Calculations on FeNiPt2 in No. 123 with r2SCAN meta-GGA yield an E_form of -0.3 eV/atom.

With r²SCAN+U, we obtain for Cr5O10P2 in No. 2 a distance between the nearest phosphorus and oxygen atoms of 1.50 Å and a distance between the nearest chromium and oxygen atoms of 1.98 Å.

Calculations on C12H8N6O2S2 in No. 2 with r²SCAN+rVV10 shifted to the HSE06 gap yield a computed optical absorption onset relative to E_g of 0.02 eV, a direct absorption edge (α = 10 μm⁻¹) of 2.56 eV, a direct optical absorption coefficient α at λ = 589 nm of 0.064 per μm and an ideal solar cell efficiency for a 0.5 μm thick absorber with direct absorption only of 21.1 %.

With r2SCAN meta-GGA, we obtain for Rb3V5O14 in P31m (at 300 K) a median group speed of heat-carrying modes in the direction of best heat conduction of 1.6 km s⁻¹.

Calculations on Ag2Co3O14P4 in No. 2 with r²SCAN+U yield a largest on-site spin moment (sphere-integrated) of 2.65 Bohr magnetons.

With r²SCAN+rVV10, we obtain for Ca2CdSb2 in Cmc21 an E_form of -1.0 eV/atom.

Calculations on Ag4I3Cl in Pm-3m with HLE16 yield an electron effective mass of 0.36 m_0.

With r²SCAN with HSE06 band edges, we obtain for a missing Sc atom in CaSc2O4 (calcium scandium oxide) in No. 63 (remark: further charges may be stable) a (3-/2-) CTL above the VBM of 1.84 eV and a (3-/2-) CTL below the CBM of 2.65 eV.

Calculations on a neutral Zr vacancy in ZrNi2 in Fd-3m (Zr-rich) with r2SCAN meta-GGA yield a formation energy before geometry optimization of 2.30 eV and a ΔM_net of 0.0 Bohr magnetons.

With r²SCAN+rVV10 shifted to the HSE06 gap, we obtain for ordered Hg0.5Zn0.5Se in No. 115 a refractive index perpendicular to the c axis at 589 nm of 2.93 and a refractive index along the c axis at 589 nm of 3.07.

With r²SCAN+rVV10, we obtain for C12H8Br2CuN2O5 in No. 2 a cell volume per atom of 11 A^3/atom.

With r2SCAN meta-GGA, we obtain for CoIrRh in No. 156 a CIE L* of 89, a CIE 1976 a* coordinate of 1, a b* of 3 and a chroma (C*_ab) of 3.

Calculations on CoF8K6 in No. 166 with r²SCAN+U yield an E(VB) − E(VB−1) in the spin channel of the valence-band maximum of 0.00 eV and an energy spacing ΔE between the α- and β-spin valence-band tops of 0.89 eV.

With r2SCAN meta-GGA, we obtain for Cu2SnS3 (dicopper tin trisulfide) in No. 36 an E_form of -0.4 eV/atom. In the lab, Cu2SnS3 (Cc) shows a formation enthalpy of -0.4557 eV/atom (powder, measured enthalpy of 2CuS + SnS reaction).

Calculations on BaCa2Al in P4/mmm with HSE06 hybrid DFT yield a computed band gap of 0.0 eV.

Calculations on conduction-band electrons in C3H4AgN3 in No. 33 with r²SCAN+SOC yield a maximum S²σ/τ at room temperature for abs(S) ≥ 100 μV/K of 12 ×10¹⁰ W/(m K² s).